First-principles data

Within r2SCAN+rVV10, CsC8Te (C2/m) is found to have a formation energy from the elements of -0.2 eV atom⁻¹.
Within HSE06, the Ba2TiS4(100) surface (Pnma) (outermost layer S (out of BaS), subsurface Ba (out of BaS), Ba, 2 S, S, Ti, Ti, S, 2 S, Ba, BaS, BaS and Ba, from the bulk band edges) is found to have a conduction band minimum below the vacuum level of 2.3 eV.
the BaRh2Sn(10-10) surface (P6_3/mmc) (t_film = 7.9 Å) was studied in r2SCAN+SOC (remark: doubtful: it includes the strain energy of another functional's geometry), where its surface energy per unit area equals 1.3 J/m^2.
Sr8Pd2Au (C2/m) was studied in r²SCAN, where its elastic stiffness C11 equals 27.4 GPa, its elastic stiffness C12 equals 21.0 GPa, its elastic stiffness C13 equals 11.9 GPa, its elastic stiffness C22 equals 30.6 GPa, its elastic stiffness C23 equals 14.0 GPa and its elastic stiffness C33 equals 33.6 GPa.
Within PBEsol, CaYPt4In2 (P-6m2) is found to have a wavenumber of the lowest-lying optical phonon at the Brillouin zone centre (negative if imaginary) of 54.81 cm^-1, a basal-plane resistivity due to electron-phonon scattering at 300 K of 13.95 uOhm cm, a phonon-limited electrical resistivity ρc at 300 K of 21.23 uOhm cm, a dimensionless electron–phonon coupling λel-ph of 0.259 and an electronic mean free path ℓ at 300 K of 10.78 nm.
Within r2SCAN+U+rVV10, Cs2MnPdBr6 (Fm-3m) is found to have a highest NQR transition frequency for Br of 128 MHz.
Within LDA, a freestanding sheet of MgSnSi2O6 (R3) (3 layers thick) is found to have a me* of 1.28 mₑ.
SrZnP14 (Pnma) was studied in r²SCAN, where its me* (DOS) equals 3.6 mₑ, its conduction band effective density of states Nc at 300 K equals 1.7e+20 cm^-3, its energy difference between the first and second conduction bands equals 0.00 eV, its mh equals 2.1 mₑ, its effective hole mass for density of states calculations equals 1.8 mₑ and its effective density of states at the valence band edge at 300 K equals 5.9e+19 cm^-3.
ZrFeRhGa (F-43m) (+0.75% biaxial strain in the (001) plane) was studied in PBEsol, where its wavenumber of the lowest-lying optical phonon at the Brillouin zone centre (negative if imaginary) equals 186.7 cm^-1.
BaZrO3 (100) [Pm-3m] covered by Na (100) [Im-3m] was studied in r2SCAN+rVV10 (remark: this method failed a lab check: work of separation), where its work per unit area to separate the interface into two free surfaces equals 0.835 J/m^2.
Within r2SCAN+U+rVV10, KAgCrBr6 (P312) is found to have an EFG tensor eigenvalue Vzz for Br of -24.6 ×10²¹ V/m², a ηQ(Br) of 0.57, an abs(CQ) for Br of 183 MHz and a highest NQR transition frequency for Br of 96.5 MHz.
Hg5SnSe4Te2 (Pmm2) was studied in PET-OMAD-S (machine-learned potential), where its formation energy from the elements equals 0.0 eV atom⁻¹.
KNaCuCl3 (Cmcm) was studied in r²SCAN, where its abs(CQ) for Na equals 0.392 MHz, its highest NQR transition frequency for Na equals 0.202 MHz, its EFG tensor eigenvalue Vzz for Cu equals -2.73 ×10²¹ V/m², its ηQ(Cu) equals 0.34, its abs(CQ) for Cu equals 14.5 MHz and its highest NQR transition frequency for Cu equals 7.39 MHz.
cristobalite-type PNO (I2_12_12_1) (+2% biaxial (010) strain at constant perpendicular cell length) was studied in mTASK, where its computed Eg (direct) equals 7.477 eV.
The point defect Al_Si in y-Y2Si2O7 (2e site, x = 0.15, y = 0.25, z = 0.57, in the growth limit that most favours the defect) was studied in r2SCAN with HSE06 band edges (remark: further charges may be stable), where its formation energy ΔEf with the Fermi level at the center of the bandgap equals 0.11 eV.
hexagonal perovskite Ba5Ta4O15 was studied in HSE06, where its computed smallest valence-to-conduction band separation at the same k-point equals 4.57 eV, its computed fundamental gap including spin–orbit effects equals 4.45 eV and its computed minimum direct band gap with spin-orbit coupling equals 4.47 eV. As measured, it has a band gap of 3.98 eV (powder, UV-vis diffuse reflectance).
KNaSnS2 (C2/m) was studied in r2SCAN+rVV10, where its hull distance equals 59 meV atom⁻¹, its crystal binding energy relative to isolated atoms equals 3.36 eV atom⁻¹, its ρ equals 2.94 g/cm^3 and its formation energy with SOC equals -1.025 eV atom⁻¹.
Within PET-MAD-S 1.6 (machine-learned potential), Na2Te5 (C2/m) (remark: without LO-TO splitting) is found to have a top zone-centre optical mode of 162 cm^-1.
BaAg2GaAl (Imm2) was studied in r²SCAN, where its mean Bader charge on barium atoms equals 1.27 e, its mean Bader charge on silver atoms equals -0.59 e, its mean Bader charge on gallium atoms equals -0.75 e and its mean Bader charge on aluminum atoms equals 0.66 e.
Within r²SCAN, SmOF (Pnma) is found to have a VB1–VB2 splitting of 0.07 eV.
La2Ti2O5Se2 (C2/m) (at 300 K) was studied in r²SCAN, where its κL,a equals 4.2 W/(m·K), its b-direction phonon thermal conductivity kph equals 4.4 W/(m·K) and its lattice thermal conductivity along the c axis equals 2.2 W/(m·K).
CaBiCuS3 (P21/m) was studied in r²SCAN, where its electron polaron coupling constant α equals 1.74, its Eb (electron polaron) equals 57 meV, its polaron effective mass m*p (electron) equals 0.91 mₑ, its dimensionless Fröhlich hole–phonon coupling constant equals 3.58, its Eb (hole polaron) equals 122 meV and its effective longitudinal optical phonon frequency equals 32 meV.
Within r2SCAN shifted to the HSE06 gap, Pa(SO4)2Cl (P-3m1) is found to have a direct-transition absorption onset at α = 1 × 10⁴ cm⁻¹ of 3.36 eV, a computed E_onset − Eg of 0.16 eV, a direct-transition absorption onset at α = 10 × 10⁴ cm⁻¹ of 3.55 eV, a direct-transition absorption coefficient α(589 nm) of 0.00 per μm and an ideal solar cell efficiency η (thickness L = 0.5 μm, direct absorption) of 1.8 %.
SiSn (P4122) was studied in r²SCAN, where its formation energy from the elements equals 0.2 eV atom⁻¹.